r²SCAN gives hexagonal chromium arsenide CrAs [P63/mmc] a cell volume per atom of 16.7 Å^3/atom. In the lab, CrAs (Pnma) shows a volume of 15.57 Å³/atom (diffraction). MACE-MPA-0 (machine-learned potential) predicts that orthorhombic hafnium cobalt silicide HfCoSi [Pnma] (+1% (010) biaxial strain) has a cell volume per atom of 14.7 Å^3/atom. r2SCAN+rVV10 gives a chemically disordered alloy of ZnSnxSi1−xAs2 (x = 0.25) [I-42d] a cell volume per atom of 22.1 Å^3/atom. r2SCAN+rVV10 predicts that monoclinic cobalt platinum sulfide CoPtS4 [C2/m] has a cell volume per atom of 16.4 Å^3/atom. r²SCAN predicts that monoclinic SnAgFrCl2F4 [C2] (-0.8% (001) biaxial strain) has a cell volume per atom of 25.6 Å^3/atom. r²SCAN gives orthorhombic lanthanum tin germanide La6Sn2Ge [Amm2] a cell volume per atom of 32.4 Å^3/atom. PBEsol gives tetragonal intermetallic Zr2MoAg [P4/mmm] a cell volume per atom of 18.8 Å^3/atom. r2SCAN+U gives trigonal strontium iron rhodium oxide Sr3Fe2RhO9 [P-3m1] a cell volume per atom of 12.2 Å^3/atom. r2SCAN+U predicts that orthorhombic nickel plutonium oxide Ni2PuO6 [Pnnm] has a cell volume per atom of 11.3 Å^3/atom. rVV10 predicts that orthorhombic cesium gadolinium zinc telluride CsGdZnTe3 [Cmcm] has a cell volume per atom of 36.8 Å^3/atom. When it is measured, the volume is 35.98 Å³/atom (153 K, diffraction). r²SCAN gives cubic cadmium beryllium selenide CdBe3Se4 [P-43m] a cell volume per atom of 19.9 Å^3/atom. PBEsol predicts that monoclinic NbTaPb4Li6N8 [C2] has a cell volume per atom of 14.4 Å^3/atom. HISS gives monoclinic sodium niobium oxide NaNb3O8 [C2/c] a cell volume per atom of 12.0 Å^3/atom. Measurements on NaNb3O8 (Pmmn) find a volume of 14.05 Å³/atom (diffraction). HSE06 predicts that trigonal sodium calcium lanthanum bromide NaCaLaBr6 [P3] has a cell volume per atom of 28.4 Å^3/atom. r2SCAN+U predicts that triclinic nickel protactinium oxide NiPa4O10 [P-1] has a cell volume per atom of 12.9 Å^3/atom. PBEsol gives hexagonal cesium lithium sulfide CsLiS [P63/mmc] a cell volume per atom of 26.8 Å^3/atom.